tetragonal Sr<sub>2</sub>CuGaO<sub>3</sub>S (space group P4/nmm), substitutional Dy impurity at the Sr site, 2c site at fractional coordinates (0.25, 0.25, 0.18), growth optimized for forming this defect | r2SCAN with HSE06 band edges | formation energy with Fermi level at valence band top (charge +1) 0.44 eV | formation energy with Fermi level at valence band top (charge 0) 2.48 eV
tetragonal Cu<sub>2</sub>GaAlTe<sub>4</sub> (space group I-4), substitutional F impurity at the Te site, growth conditions most conducive to defect formation | r2SCAN+rVV10 with HSE06 band edges | formation energy with Fermi level in mid gap 2.62 eV
NiAlGe (space group F-43m), +0.8% uniaxial strain along [110] | rev-vdW-DF2 | lowest optical phonon at the zone centre (negative if imaginary) 190.7 cm⁻¹
orthorhombic barium tetrafluorostannate (space group Amm2) | r2SCAN | spontaneous polarisation 35.4 μC/cm² | switching barrier upper bound 49.6 meV/atom | polar well depth upper bound 49.6 meV/atom | ideal switching field upper bound 18.5 MV/cm | non-polar reference's energy above the crystal 49.6 meV/atom
orthorhombic lead carbonate (space group Pmmn) | rev-vdW-DF2 | volume 12 Å³/atom; vs observed: PbCO3 (Pnma): volume = 13.54 Å³/atom (diffraction)
rhombohedral Ag<sub>6</sub>SeO<sub>6</sub> (space group R-3), +1% biaxial strain parallel to (11-20) | PET-OMat-S (machine-learned potential) | volume 15 Å³/atom
CuAu-ordered GaAlN<sub>2</sub>, temperature: 600 K | r2SCAN | lattice thermal conductivity (a) 63 W/(m K) | lattice thermal conductivity (b) 63 W/(m K) | lattice thermal conductivity (c) 45 W/(m K)
Ni2Pt3Ag (space group P4/mmm) | r2SCAN with spin–orbit coupling | magnetic anisotropy constant -4.04 MJ/m³ | magnetic anisotropy energy -1.1 meV per magnetic atom | spin magnetisation 0.39 T